8H perovskite NaBa4Ru3O12
functional: r²SCAN + spin-orbit coupling
MAE density: 0.54 MJ/m³
anisotropy energy E_ani: 0.31 meV per magnetic atom

Sr2Pd3Al5 (Ibam)
functional: r2SCAN meta-GGA
partial DOS of Sr 4d states at EF per eV and Sr atom: 0.47
partial DOS of Pd 4d states at EF per eV and Pd atom: 0.20
partial DOS of Al 3p states at EF per eV and Al atom: 0.43

BaMgGe (P4/nmm)
functional: r2SCAN meta-GGA
pressure derivative of the highest mode frequency: 4.8 cm-1/GPa
mode Grüneisen parameter γ(ω_max): 0.64
smallest Gruneisen parameter of phonon modes at 50 cm-1 and above: 0.64
B: 35 GPa

amorphous Si62Ca38 oxynitride with 18% N
functional: r²SCAN+rVV10
remark: a learned potential made the glass
κ_min (Cahill-Pohl, 300 K): 1.1 W/m·K
high-temperature k_min from the Cahill model: 1.3 W/m·K
compressional wave velocity: 6.35 km/s
vT: 3.58 km/s

Sr3ZnNiO6 (R-3c), T = 600 K
functional: r²SCAN+U
intragranular κ_lat along the a axis (grain size 100 nm): 1.8 W/m·K
κL ∥ b (within one 100 nm grain): 1.8 W/m·K
κL along c in a single 100 nm grain: 2.6 W/m·K

β-boron oxide (Cmc2_1)
functional: MACE-MPA-0 (machine-learned potential)
mean atomic volume: 7.6 Å³/atom
experiment: B2O3 (P3121): volume = 9.05 Å³/atom (diffraction)

hashemite (barium chromate)
functional: HSE06 hybrid DFT
computed Eg^dir: 4.58 eV
experiment: band gap = 2.6 eV

La2Y2In (R-3m)
functional: r2SCAN meta-GGA
magnetic moment per atom: 0.00 μB/atom

Fr2Ga2As2O (C2/m)
functional: r²SCAN+rVV10
mean Fr Bader volume: 38.4 Å^3
mean Ga Bader volume: 14.8 Å^3
mean As Bader volume: 32.7 Å^3
mean O Bader volume: 16.7 Å^3

KSb(PO4)2 (R-3)
functional: r2SCAN meta-GGA
computed band gap: 4.08 eV

HgZn4STe4 (R3m), uniaxially strained by +1% along [1-100]
functional: HSE06 hybrid DFT
computed band gap: 0.68 eV

BiGeTe3 (P-31m), at 600 K
functional: r²SCAN+rVV10
third-order force as a percentage of the second-order force for classical thermal displacements: 28
Γ_4ph as a percentage of Γ_total for heat-carrying phonons: 15
tunnelling contribution as a percentage of thermal conductivity: 11

Ca11Mn2N10 (Cm)
functional: r2SCAN meta-GGA
average partial charge on calcium by Bader partitioning: 1.43 e
average partial charge on manganese by Bader partitioning: 0.95 e
average partial charge on nitrogen by Bader partitioning: -1.76 e

Ta4CuGe (P4/mcc)
functional: r2SCAN meta-GGA
450 nm reflectance: 52 %
550 nm reflectance: 54 %
633 nm reflectance: 53 %
650 nm reflectance: 53 %

beta-cadmium diphosphide (P4_32_12), point defect N_{P}, 8b site (0.02, 0.02, 0.63), under growth conditions most favorable to the defect
functional: r²SCAN with HSE06 band edges
defect formation energy of the +1 charge state for EF at the valence band edge: 1.69 eV
defect formation energy of the 0 charge state for EF at the valence band edge: 1.80 eV
defect formation energy of the -1 charge state for EF at the valence band edge: 4.05 eV
defect formation energy of the -2 charge state for EF at the valence band edge: 6.16 eV

CaMoSbO6 (C2/c)
functional: r²SCAN+U
magnitude of the Mo quadrupole coupling constant: 4.08 MHz
highest nuclear quadrupole resonance frequency of molybdenum: 1.19 MHz
antimony electric field gradient (Vzz): -12.9 ×10²¹ V/m²
Sb-site field-gradient asymmetry parameter: 0.45
magnitude of the Sb quadrupole coupling constant: 170 MHz
highest nuclear quadrupole resonance frequency of antimony: 49.1 MHz